{"formula": "CdHg3O4", "sg": "Pm, #6", "case": "(010) plane strained biaxially by +2%", "xc": "HSE06+D3(BJ)", "average volume per atom [Å³/atom]": 15}
{"formula": "Y2Ni3", "sg": "Fdd2", "xc": "r2SCAN meta-GGA", "average volume per atom [Å³/atom]": 17}
{"formula": "Ca2Ag3", "sg": "Immm, #71", "xc": "PET-OMat-S (machine-learned potential)", "average volume per atom [Å³/atom]": 25}
{"formula": "SnPbSi4CGe5", "sg": "R3, #146", "xc": "r2SCAN meta-GGA", "average volume per atom [Å³/atom]": 21}
{"formula": "ZrIn", "sg": "P4/mmm, #123", "xc": "r2SCAN+rVV10", "average volume per atom [Å³/atom]": 22}
{"formula": "RbAgAu2Se2", "sg": "C2/m, #12", "xc": "PET-OMat-S+D3(BJ) (machine-learned potential)", "remark": "doubtful: it relaxed to a cell whose proportions differ from the given one's by over 8%", "average volume per atom [Å³/atom]": 28}
{"formula": "Y2Al", "sg": "Pnma, #62", "case": "NM calculation", "xc": "r2SCAN meta-GGA", "average volume per atom [Å³/atom]": 27}
{"formula": "ScPtAlSi", "sg": "Cmc2_1, #36", "xc": "r2SCAN meta-GGA", "average volume per atom [Å³/atom]": 16}
{"formula": "KZrTe2", "sg": "R3m, #160", "xc": "DFT (PBEsol)", "average volume per atom [Å³/atom]": 30}
{"formula": "Mo2RuNiSi2", "sg": "R3m, #160", "xc": "r2SCAN meta-GGA", "average volume per atom [Å³/atom]": 15}
{"formula": "WTi2S2Se4", "sg": "P3m1, #156", "xc": "r2SCAN+D3(BJ)", "average volume per atom [Å³/atom]": 21}
{"formula": "Bi2OSF2", "sg": "Pmc2_1, #26", "xc": "DFT (PBEsol)", "average volume per atom [Å³/atom]": 17}
{"formula": "VRhZn", "sg": "P4/nmm", "xc": "HSE06 hybrid DFT", "average volume per atom [Å³/atom]": 13}
{"formula": "CaMgZn", "sg": "Pbcm, #57", "xc": "r2SCAN meta-GGA", "average volume per atom [Å³/atom]": 25}
{"formula": "MnPd2Co3", "sg": "C2/m, #12", "xc": "r2SCAN meta-GGA", "average volume per atom [Å³/atom]": 13}
{"formula": "CdGe6Te7", "sg": "Cm", "xc": "r2SCAN+rVV10", "average volume per atom [Å³/atom]": 27}
{"formula": "TiTaCo", "sg": "Fmmm", "xc": "r2SCAN meta-GGA", "average volume per atom [Å³/atom]": 15}
{"formula": "GeTa2O6", "sg": "C2/c, #15", "xc": "r2SCAN+rVV10", "average volume per atom [Å³/atom]": 12}
{"formula": "Au8Ag", "sg": "I4/mmm, #139", "xc": "r2SCAN meta-GGA", "average volume per atom [Å³/atom]": 18}
{"formula": "La2CoNiO6", "sg": "R-3, #148", "xc": "r2SCAN+rVV10", "average volume per atom [Å³/atom]": 11}
{"formula": "Zr3In", "sg": "I4/mmm", "xc": "r2SCAN meta-GGA", "average volume per atom [Å³/atom]": 23, "measured": "Zr3In (Pm-3m): volume = 22.18 Å³/atom (diffraction)"}
{"formula": "Ti2Co3NiAl6", "sg": "I4mm, #107", "case": "P = 3 GPa", "xc": "DFT (PBEsol)", "average volume per atom [Å³/atom]": 13}
{"formula": "ErY3S6", "sg": "R-3, #148", "xc": "r2SCAN+rVV10", "average volume per atom [Å³/atom]": 25}
{"formula": "WMoTe2S2", "sg": "Pmc2_1, #26", "xc": "r2SCAN+rVV10", "average volume per atom [Å³/atom]": 21}